{"formula": "Ag3AsSe3", "sg": "C2/c", "xc": "r2SCAN meta-GGA", "calculated bandgap energy [eV]": 1.49}
{"formula": "Mo2SnC", "sg": "R3m", "xc": "BLYP", "remark": "doubtful: it includes the strain energy of another functional's geometry", "heat of formation [eV atom⁻¹]": 0.15}
{"formula": "ordered Ba0.5Sr0.5O2", "sg": "Pmmm, orthorhombic", "case": "(1,1) superlattice", "xc": "r²SCAN+D3(BJ)-ATM", "remark": "doubtful", "electron effective mass m* [mₑ]": 0.73}
{"formula": "beta-gallium oxide", "sg": "C2/m, monoclinic", "case": "complex formed by a substitutional N impurity at the O site and a H interstitial defect", "xc": "PBE0", "remark": "N_O–H_i(+5) may not be converged", "binding energy for N_O^4+ + H_i^+ -> (N_O-H_i)^5+ (> 0 is attractive) [eV]": -1.10}
{"formula": "Ca3AsBr3", "sg": "Pm-3m, cubic", "xc": "r²SCAN+rVV10", "conduction-band density-of-states effective mass [mₑ]": 1.2, "effective DOS Nc (T = 300 K) [cm^-3]": 3.3e+19, "energy difference between the first and second conduction bands [eV]": 0.00, "mh [mₑ]": 0.57, "mh* (DOS) [mₑ]": 1.1, "VB effective density of states at 300 K [cm^-3]": 2.9e+19}
{"formula": "Mn3Ni12Ag", "sg": "P4/mmm", "xc": "r2SCAN meta-GGA", "magnetic moment per atom [Bohr magnetons per atom]": 1.17}
{"formula": "Ba2OTe", "sg": "Cmcm", "measured": "Ba2OTe (P4/nmm): Debye temperature 158 K (calorimetric, T^3 term of heat capacity)", "xc": "r²SCAN+rVV10", "K/G": 2.26, "longitudinal wave speed cL [km s⁻¹]": 3.42, "vt [km s⁻¹]": 1.80, "mean sound speed [km s⁻¹]": 2.01, "characteristic Debye temperature Θ [K]": 187, "minimum lattice thermal conductivity κ_min [W/mK]": 0.38}
{"formula": "CdAlAsSe", "sg": "R3m", "xc": "r²SCAN and r²SCAN+rVV10", "largest component of the Pockels tensor [pm/V]": 2.68, "max. electro-optic FOM (n³r) [pm/V]": 53.5, "highest n³r normalized by the relative permittivity in the field direction [pm/V]": 5.33}